DFT results

r²SCAN predicts that Ca3MgTe4 (R-3m) has a r2SCAN high-frequency relative permittivity of 6.24. r²SCAN and r²SCAN+rVV10 gives GaSe2 (P1) (remark: signs depend on the cell's orientation) a linear electrooptic coefficient r22 (ionic term) of 5.62 pm/V, a linear electrooptic coefficient r23 (ionic term) of -4.84 pm/V, a linear electrooptic coefficient r11 (ionic term) of -0.38 pm/V, a linear electrooptic coefficient r43 (ionic term) of 2.59 pm/V, a linear electrooptic coefficient r62 (ionic term) of 1.46 pm/V and a linear electrooptic coefficient r13 (ionic term) of -1.83 pm/V. DFT-LDA gives Be4CoAl (F-43m) a median optical transition energy E_med of 2.313 eV. r²SCAN predicts that CrPdAs (P-62m) has a 3d-projected local density of states at the Fermi level per eV per chromium atom of 0.19, a 4d-projected local density of states at the Fermi level per eV per palladium atom of 0.069, a 4s-projected local density of states at the Fermi level per eV per arsenic atom of 0.022 and a 4p-projected local density of states at the Fermi level per eV per arsenic atom of 0.081. r²SCAN predicts that a (010) film of W2Ga2Al7 (about 12 Å thick (on the ordered crystal's own axes), with In for the outermost Ga) has a work function φ of 4.38 eV. PBE0 predicts that the germanium-titanium pair (GeSi–TiSi) in beta-trisilicon tetranitride (remark: Ge_Si–Ti_Si(-3) has rearranged away from the named sites; some electrons of Ge_Si–Ti_Si(-3) may be the host's own) has an association energy for (Ge_Si-Ti_Si)^{3-} formed from Ge_Si^{2-} + Ti_Si^{-} (isolated defects minus complex) of -0.59 eV. HSE predicts that Cd4BeS5 (I-4) has a volume of 22.7 Å^3/atom. r²SCAN with HSE06 band edges gives magnesium-site lithium (LiMg) in Mg2CdO3 (P-3m1) (remark: further charges may be stable) a luminescence band width at 300 K for capture of an electron by the defect with charge 0 of 0.64 eV. HSE gives AgHf2(PO4)3 (R-3c) an ε_inf of 2.81, an index of refraction of 1.68, a birefringence magnitude of 0.031, a reflectance in the transparent region below the gap of 0.064 and an αe of 23.0 Å³ per formula unit. r²SCAN+rVV10 with HSE06 band edges gives an arsenic-site vacancy (VAs) in K2Mg2AsP (P4mm) an ε(2+/+) − Ev of 0.49 eV, an Ec − ε(2+/+) of 1.78 eV, an ε(+/0) − Ev of 2.04 eV and an Ec − ε(+/0) of 0.23 eV. AM05 gives Mg4In3 (P63/m) a mean density of states in a window of roughly ±0.4 eV centred on EF of 0.419 states/eV per atom. r²SCAN+rVV10 gives ZrGeTe3Se (Cmc21) an elastic modulus c44 of 12.4 GPa, an elastic modulus c55 of 20.4 GPa and an elastic modulus c66 of 13.6 GPa. r²SCAN+SOC predicts that MgFePd4Ga2 (P4/mmm) has a palladium orbital moment m_orb for S ∥ c of 0.007 Bohr magnetons and a local orbital moment on Pd for spin quantisation along the a axis of 0.009 Bohr magnetons. HSE06+SOC predicts that a Ge/Si1−xSnx (x = 0.0625) heterostructure on Si(001) has a conduction band lineup (second layer measured from the first layer) of -0.417 eV, a valence band lineup (first layer measured from the second layer) of 0.808 eV, a calculated bandgap of the first layer of 0.455 eV and a calculated bandgap of the second layer of 0.846 eV. r²SCAN+rVV10 gives amorphous Si16Sb10Te57Se17 (remark: a learned potential made the glass) a ρ of 4.857 g/cc, an E of 16.178 GPa, an average CN of 2.507, an avg. bond length of 2.620 Å and a formation energy relative to the pure elements of -0.059 eV atom⁻¹. HSE gives K2Co(SeO4)2·6H2O Tutton's salt a largest magnitude of the magnetisation integrated over one Co-centred atomic sphere of 2.63 Bohr magnetons. r²SCAN predicts that the 193Ir Mössbauer spectrum of MgIr3(SO4)6 (R3) has a site-averaged isomer shift δIS (rel. to Ir metal) of -2.52 mm/s. r²SCAN predicts that Ti8In2Sb (C2/m) has an elastic modulus c44 of 80.3 GPa, an elastic modulus c55 of 40.5 GPa, an elastic modulus c66 of 92.8 GPa, an elastic modulus c15 of -20.5 GPa, an elastic modulus c25 of 15.1 GPa and an elastic modulus c35 of 7.4 GPa. GGA-PBEsol gives Li2AuBr (Fm-3m) a formation energy per atom of -0.71 eV atom⁻¹. PBEsol+DMFT predicts that tantalum-site chromium (CrTa) (site 1 of 2) in 6R-tantalum disulphide (1-in-8 replacement) has a maximum dynamically screened moment of a d shell in the paramagnetic state of 2.779 Bohr magnetons and a maximum equal-time d-shell moment of 3.084 Bohr magnetons. r²SCAN+rVV10 predicts that a Mo(110) [Im-3m]/NbAs2(10-1) [C2/m] stack has an interfacial work of separation of 2.98 J/m2, a shortest nearest-neighbour distance across the interface of 2.43 Å and a V_CPD of -0.380 eV. r²SCAN+rVV10 predicts that K8OI3Cl3 (R-3m) has a formation energy relative to the convex hull of 47 meV/atom, a cohesive energy (E_coh) of 3.04 eV atom⁻¹, a mass density of 2.43 g/cc and an energy of formation including the spin-orbit interaction of -1.801 eV atom⁻¹. r²SCAN predicts that BaNi2Ge2 (Cmcm) has a R at λ = 450 nm of 42 %, a R at λ = 550 nm of 44 %, a R at λ = 633 nm of 48 % and a R at λ = 650 nm of 50 %. r²SCAN gives a-Si0.86B0.14O1.93 (remark: a learned potential made the glass) a static relative permittivity of 3.673. r²SCAN with HSE06 band edges gives a zinc-on-tellurium antisite (ZnTe) in zincospiroffite (Zn2Te3O8) (reduced coordinates (0, 0.87, 0.25), position 4e) (remark: further charges may be stable) an ε(-/2-) − Ev of 1.50 eV and an Ec − ε(-/2-) of 3.25 eV. r²SCAN+rVV10 with HSE06 band edges predicts that a TiAlN2(001) [P4/mmm] [rock salt (100)] contact to ScAuSn(100) [F-43m] (remark: this method failed a lab check: a barrier's change between two metals on one substrate) has an n-SBH of 0.282 eV and a p-SBH of -0.126 eV. r²SCAN+SOC predicts that mobile electrons in NaSb (P21/c) (remark: The undoped crystal's own electrons and holes change the coefficient by 10 μV/K or more up to 10¹⁸ per cm³ at 600 K and up to 10¹⁹ at 900 K, and the second set's often at heavier doping and lower temperature too. Those values hang on the gap, and on giving electrons and holes the same relaxation time. r2SCAN usually makes a gap too narrow. HSE06 gives these bands a gap of 0.89 eV) has a thermopower S with 1e+18 carriers/cm³ at 600 K of -536 uV/K, a thermopower S with 1e+19 carriers/cm³ at 600 K of -351 uV/K, a thermopower S with 1e+20 carriers/cm³ at 600 K of -180 uV/K and a thermopower S with 1e+21 carriers/cm³ at 600 K of -75 uV/K. r²SCAN+U predicts that BaSrCu2O4 (P4/mmm) has an avg. Bader charge (Ba) of 1.53 e, an avg. Bader charge (Sr) of 1.58 e, an avg. Bader charge (Cu) of 0.99 e and an avg. Bader charge (O) of -1.27 e. r²SCAN gives TiSn4O10 (P-1) (remark: without LO-TO splitting) a highest Γ-point phonon frequency of 770 cm⁻¹. r²SCAN+U predicts that NiPtHfO6 (P42nm) has a one-dimensional rms displacement of Ni atoms at 0 K of 0.038 Å, a one-dimensional rms displacement of Pt atoms at 0 K of 0.025 Å, a one-dimensional rms displacement of Hf atoms at 0 K of 0.031 Å and a one-dimensional rms displacement of O atoms at 0 K of 0.055 Å. r²SCAN+rVV10 with HSE06 band edges predicts that zirconium-site aluminum (AlZr) in Cs2Ac2ZrSe6 (C2/m) (defect formation energy minimized over growth conditions) has a ΔHf (EF = E_VBM + Eg/2) of 1.72 eV. r²SCAN gives defect chalcopyrite HgIn2Te4 (I-4) a volume of 36.3 Å^3/atom. Experiment gives HgIn2Te4 (I-4) a volume of 33.81 Å³/atom (diffraction).